Simulation summary

Formula; Space group; Case; experiment; Functional; Remark; Result
Au₂HPS₄; P1, no. 1; -; -; PET-MAD-S 1.6 (machine-learned potential); -; lowest zone-centre optic mode frequency (negative when imaginary) 42.88 cm^-1
AgScSe2; R-3m; -; -; DFT-LDA; -; lowest zone-centre optic mode frequency (negative when imaginary) 63.95 cm^-1
La₃AuCu₂; P4/mmm, no. 123; -; -; PET-OMAD-S (machine-learned potential); -; lowest zone-centre optic mode frequency (negative when imaginary) 37.31 cm^-1
BaCuAs; P6̄m2, no. 187; -; -; r2SCAN meta-GGA; -; lowest zone-centre optic mode frequency (negative when imaginary) 98.80 cm^-1
ordered ZrAl₀.₅In₀.₅; Pmmm, no. 47; -; -; HSE06 hybrid DFT; -; lowest zone-centre optic mode frequency (negative when imaginary) 102.9 cm^-1
Hf4CuGeN2; P-6m2; -; -; DFT (PBEsol); -; lowest zone-centre optic mode frequency (negative when imaginary) 50.77 cm^-1
CdSiBi₂; I4̄2d, no. 122; -2% uniaxial strain along [100]; -; r2SCAN meta-GGA; -; lowest zone-centre optic mode frequency (negative when imaginary) 15.84 cm^-1
Li₆SbO₅I; F4̄3m, no. 216; on the lattice of Li6PO5I; -; DFT (PBEsol); -; "lowest zone-centre optic mode frequency (negative when imaginary) 83.28 cm^-1; average ε_∞ 3.813; n_avg (long-wavelength limit, mean over directions) 1.953; birefringence Δn (n_e − n_o) 0.000"
Na₂AgAuTe₂; P6̄m2, no. 187; -; -; N12; -; lowest zone-centre optic mode frequency (negative when imaginary) 17.05 cm^-1
wolframite-type NiMoO₄; -; -2% biaxial strain in the (010) plane; -; MACE-MPA-0 (machine-learned potential); not the ground state; lowest zone-centre optic mode frequency (negative when imaginary) 106.5 cm^-1
Ga2AlBP4; P3m1; +3% biaxial strain in the (10-10) plane; -; r2SCAN meta-GGA; -; lowest zone-centre optic mode frequency (negative when imaginary) 76.47 cm^-1
Hf₃TaBi₂P₂; P3m1, no. 156; -; -; PET-OMAD-S (machine-learned potential); -; lowest zone-centre optic mode frequency (negative when imaginary) 65.03 cm^-1
ordered CdS₀.₄Se₀.₆; R3m, no. 160; +1% biaxial strain in the (0001) plane; -; Stillinger-Weber (force field); -; lowest zone-centre optic mode frequency (negative when imaginary) 44.42 cm^-1
Pb₃CdTe₄; C2/m, no. 12; -; -; HSE06 hybrid DFT; -; lowest zone-centre optic mode frequency (negative when imaginary) 23.18 cm^-1
2H-MoTe₂; P6₃/mmc, no. 194; -1.5% uniaxial strain along [1-100]; unstrained MoTe2 (P63/mmc): thermal conductivity = 2.5 W/(m K) (single crystal, along c, 300 K, TDTR), thermal conductivity = 19 W/(m K) (single crystal, in the basal plane, 300 K, beam-offset TDTR); r2SCAN+rVV10; -; "lowest zone-centre optic mode frequency (negative when imaginary) 23.57 cm^-1; average κ_L at 300 K 18.87 W/mK; lattice thermal conductivity perpendicular to the c axis at 300 K 27.11 W/mK; phonon thermal conductivity along the c-axis at 300 K 2.402 W/mK; Tr(κ_L)/3 at 300 K with zero isotopic mass variance 20.20 W/mK"
Ba₂Cd₂Au₄LiZn; C222, no. 21; -; -; PET-MAD-S 1.6 (machine-learned potential); -; lowest zone-centre optic mode frequency (negative when imaginary) 37.94 cm^-1
RbPbSbCl₆; P312, no. 149; at 1.5 GPa; -; DFT (PBEsol); -; "lowest zone-centre optic mode frequency (negative when imaginary) -38.33 cm^-1; average ε_∞ 3.609; n_avg (long-wavelength limit, mean over directions) 1.900; birefringence Δn (n_e − n_o) -0.161"
TiCrNiAl; F4̄3m, no. 216; +2.4% uniaxial strain along [001]; -; HSE06 hybrid DFT; -; lowest zone-centre optic mode frequency (negative when imaginary) 139.6 cm^-1
Al₃BN₄; P4̄3m, no. 215; -0.5% biaxial strain in the (110) plane; -; DFT (PBEsol); -; "lowest zone-centre optic mode frequency (negative when imaginary) 330.7 cm^-1; average ε_∞ 4.881; n_avg (long-wavelength limit, mean over directions) 2.209"
ZrMoS₄; Pmmn, no. 59; -; -; HSE06+D3(BJ); -; lowest zone-centre optic mode frequency (negative when imaginary) 33.35 cm^-1
NaSbSe₂; R3̄m, no. 166; on the lattice of NaGdSe2; -; r2SCAN meta-GGA; -; lowest zone-centre optic mode frequency (negative when imaginary) 33.24 cm^-1
InNbCu₄; F4̄3m, no. 216; -; -; r2SCAN meta-GGA; -; lowest zone-centre optic mode frequency (negative when imaginary) 96.38 cm^-1
Ta₄AuC₂As; P6̄m2, no. 187; -; -; PET-OMat-S (machine-learned potential); -; lowest zone-centre optic mode frequency (negative when imaginary) 61.83 cm^-1
NbMo₄; R3̄m, no. 166; -; -; PET-OMat-S (machine-learned potential); -; lowest zone-centre optic mode frequency (negative when imaginary) 197.7 cm^-1